NaZr₂(PO₄)₃ (NZP) (R-3c) was studied in r²SCAN, where its root-mean-square displacement of Na along one axis at 298 K equals 0.173 Å, its root-mean-square displacement of Zr along one axis at 298 K equals 0.068 Å, its root-mean-square displacement of P along one axis at 298 K equals 0.074 Å and its root-mean-square displacement of O along one axis at 298 K equals 0.111 Å.
Al₄Au₃PdSr₂ (P-4m2) was studied in r²SCAN, where its ρ (I ∥ a) at 300 K equals 21 micro-ohm cm and its resistivity parallel to c at 300 K equals 42 micro-ohm cm.
ZrCu₂TeSeS (C2/m) was studied in r²SCAN, where its energy separation between the two highest valence bands equals 0.22 eV.
AlCu (P6/mmm) was studied in r²SCAN, where its volume-specific absorption cross-section σ_abs/V of a small sphere in H₂O (400–700 nm) equals 17 μm²/μm³ and its volume-specific absorption cross-section σ_abs/V of a small sphere in H₂O (700–1350 nm) equals 3.9 μm²/μm³.
Within r²SCAN+rVV10, C3BiH9 (P-1) is found to have a C11 of 18.5 GPa, a C12 of 3.2 GPa, a C13 of 4.5 GPa, a C22 of 12.8 GPa, a C23 of 8.7 GPa and a C33 of 10.5 GPa.
Within r²SCAN, Al₄Pd₅Lu (P4/mmm) is found to have an average volume per atom of 15.2 Å^3/atom.
Zn₄Cu₃Ni₂ (C2/m) was studied in r²SCAN, where its volume-specific absorption cross-section σ_abs/V of a small sphere in H₂O (400–700 nm) equals 22 μm²/μm³ and its volume-specific absorption cross-section σ_abs/V of a small sphere in H₂O (700–1350 nm) equals 3.7 μm²/μm³.
La2SnSe (I41/amd) (temperature: 300, mass of: La, mass: 300.0) was studied in Boltzmann equation in r²SCAN, with La's mass set to 300 (remark: without scattering by electrons; metallic, and in good metals electrons carry most of the heat; the lattice part leaves out scattering by electrons, so may be too high), where its directionally averaged κ_L at 300 K from the r2SCAN phonon BTE with one element's mass altered equals 5.45 W/(m K), its phonon thermal conductivity κ_ph in the highest-κ direction at 300 K, from the Boltzmann equation with r2SCAN and a modified mass for one element equals 5.70 W/(m K), its lattice thermal conductivity along the least conductive direction at 300 K (BTE, r2SCAN, one element's atomic mass modified) equals 4.95 W/(m K), its ratio of κ_ph along the most conductive direction to that along the least conductive at 300 K with one element assigned a different mass (Boltzmann transport, r²SCAN meta-GGA) equals 1.15, its direction-averaged κ_L at 300 K without isotope scattering (r2SCAN phonon BTE, modified atomic mass for one element) equals 5.48 W/(m K) and its a-axis lattice thermal conductivity κ_lat at 300 K with mass substitution on one element (r2SCAN, phonon BTE) equals 5.70 W/(m K).
Mo₃Fe₂Li₂O₁₂ (Pbcn) was studied in r²SCAN+U, where its average volume per atom equals 15.1 Å^3/atom. As measured, it has a volume of 15.06 Å³/atom (diffraction).
Within r²SCAN, Mg₆SrSi₂ (P4/mmm) is found to have a 3p orbital population per Si atom (occupied states) of 4.0 and a DOS-weighted average of E − E_F over occupied Si 3p states of -2.58 eV.
Zn₂VO₉P₂ (I4cm) was studied in r²SCAN+U, where its energy above the hull (EAH) equals 5 meV atom⁻¹ and its density equals 3.58 g/cc.
Ir₃YGe₂ (P6/mmm) was studied in r²SCAN, where its average interband contribution to Im(ε) in the 800–2500 nm range equals 23.
Within PBEsol, Ag₆CuCo₅ (Cmmm) is found to have a bulk elastic modulus of 145 GPa.
Cu₄Pd₈Y (I4/mmm) was studied in r²SCAN, where its unscreened plasma energy of the conduction electrons equals 3.94 eV, its smallest principal value of unscreened ħω_p equals 3.77 eV, its lowest plasmon frequency equals 7.80 eV, its quasi-static Q_LSPR (−ε_1/ε_2) at 633 nm equals 0.15, its fraction of incident sunlight absorbed by an opaque specimen equals 39 % and its luminous transmittance T_lum for a 10 nm thin film equals 23 %.
LiAlSe₂ (lithium aluminum diselenide) (Pna2₁) (at T = 300 K) was studied in r²SCAN, where its κ_L along a equals 8.9 W/(m K), its κ_ph ∥ b equals 8.5 W/(m K) and its lattice part of the thermal conductivity along c equals 9.8 W/(m K).
A germanium-on-titanium substitution (Ge_Ti) in hexagonal zinc metatitanate (1-in-8 replacement) was studied in r²SCAN, where its substitution energy equals 4.80 eV.